According to r²SCAN, perovskite CaTiO$_{3}$ in Pnma, no. 62 has a slope of E$_{g}$ versus pressure of 10.1 meV/GPa, a calculated hydrostatic deformation potential of the gap (dE_g/dlnV) of -1.94 eV, a calculated volume deformation potential of the minimum direct band gap of -1.94 eV and a bulk modulus of 191 GPa. When CaTiO3 (Pnma) is measured, the bulk modulus is 171 GPa (high-pressure diffraction).